r2SCAN+U shifted to the HSE06 gap run on Zn4Mn5Te3O18 [C2/c] finished: n at 589 nm along the indicatrix axis 8° from the crystallographic c axis = 2.01, RI at 589 nm (almost normal to the bc plane) = 2.04, b-axis refractive index at 589 nm = 2.06
DFT-r2SCAN run on Cu4HF3 [Pm-3m] finished: V/N = 10.7 Å³ per atom
r2SCAN+U run on calcium copper nickel fluoride CaCuNiF6 [No. 102] finished: energy above the hull (EAH) = 79 meV/atom, density = 4.06 g/cm3
DFT-r2SCAN run on Hf-Pt-Al compound HfPt4Al3 [No. 166] finished: ρλ along the worst axis = 19.0 ×10⁻¹⁶ Ω m²
r2SCAN+rVV10 with HSE06 band edges run on copper(111)/baddeleyite-type zirconia(−111) finished: Schottky barrier to the conduction band = 1.63 eV [measured: Cu on ZrO2: Schottky barrier for electrons = 3.25 eV (ALD film on (100) Si, internal photoemission)]
DFT-r2SCAN run on As2 P1 S3 Y6 [No. 12] finished: ρλ along the worst axis = 20.9 ×10⁻¹⁶ Ω m²
DFT-r2SCAN run on Sc-Zr-Au compound ScZr2Au [No. 99] finished: DOS at the Fermi level = 0.70 per eV per atom
SOGGA run on Mn2 N1 P1 Y1 [No. 63], (100) face, 5.4 Å film (remark: doubtful: it includes the strain energy of another functional's geometry) finished: surface formation energy = 2.32 J m⁻²
DFT-r2SCAN run on amorphous GeO2, interstitial F atom (F_i), mean over sites, Fermi level at the valence band's top, against F2 molecules (remark: the same calculation in HSE06 failed its lab check; a learned potential made the glass) finished: formation energy in charge state 0 = -0.56 eV, formation energy in charge state -1 = 0.36 eV
r2SCAN+rVV10 with HSE06 band edges run on ScAsS3 [Pnma], Ge on As's site (remark: further charges may be stable) finished: emission FWHM at 300 K for electron capture in charge state 0 = 0.28 eV
r2SCAN+rVV10 run on C12H14N4O6Zn [No. 2] finished: V/N = 9.2 Å³ per atom [measured: volume = 10.34 Å³/atom (273 K, diffraction)]
r2SCAN+rVV10 run on amorphous gallium-germanium-tellurium (30 at.% Ga, 38 at.% Ge and 32 at.% Te) (remark: a learned potential made the glass) finished: density = 5.401 g/cm3, elastic modulus = 52.409 GPa, average CN = 3.607, avg. bond length = 2.585 Å, formation energy E_f = -0.057 eV atom⁻¹
DFT-PBEsol run on Be1 S2 Se1 Te1 Zn3 [No. 25] (remark: without LO-TO splitting) finished: top zone-centre optical mode = 507 1/cm
PBEsol+DMFT run on Ca2RuAu3O6 [C2/m] finished: maximum dynamically screened moment of a d shell in the paramagnetic state = 2.501 μ_B, largest instantaneous d-shell magnetic moment = 2.785 μ_B
DFT-r2SCAN run on Sc-Ag-Zn-In compound Sc4Ag2ZnIn [No. 166] finished: E_f = -0.37 eV atom⁻¹
r2SCAN+U run on cobalt manganese chromium oxide CoMnCrO4 [No. 91], at 600 K finished: κL along a = 14 W/(m·K), lattice thermal conductivity along [010] = 14 W/(m·K), lattice thermal conductivity along [001] = 14 W/(m·K)